Computed values

formula; symmetry; system; experiment; theory; V/N [Å3/atom]
α-BeO; -; -; volume 6.90 Å³/atom (diffraction); r²SCAN0; 6.7
tetragonal Pt7GaGe2; I4/mmm; -; -; DFT-r2SCAN; 15.9
Rb3Ac3PaSe8; R-3m; -; -; r²SCAN+rVV10; 37.3
tetragonal Ta2Ni3; P4/nmm; -; -; DFT-r2SCAN; 13.4
orthorhombic Sr3In9Ge2; Immm; -; -; DFT-r2SCAN; 27.4
rhombohedral Ti2InN; R3m; (11-20) in-plane biaxial strain of -4.5%; -; PET-OMAD-S (machine-learned potential); 13.3
monoclinic Zr2TiO6; P21/c; -; -; DFT-r2SCAN; 11.4
Mn2Pd3Al; P2/m; -; -; DFT-r2SCAN; 14.6
Ti2TlC; P63/mmc; -; -; DFT-r2SCAN; 15.3
α-Mg2C3; -; (001) in-plane biaxial strain of -2.4%; -; DFT-PBEsol; 12.2
SrCr2NiF8; Cmmm; -; -; DFT-PBEsol; 13.6
orthorhombic ScZrAl2; Pmma; -; -; DFT-r2SCAN; 19.3
cubic CsYbCl3; Pm-3m; -; -; r²SCAN+rVV10; 30.8
C10H8BrSb3O2; P21/m; -; -; rVV10; 14.1
KTaAs2; I-42d; -0.8% biaxial strain in the (001) plane; -; DFT-PBEsol; 33.2
orthorhombic ZrCoSi; Pnma; (100) in-plane biaxial strain of +3%; -; PET-OMAD-S (machine-learned potential); 14.9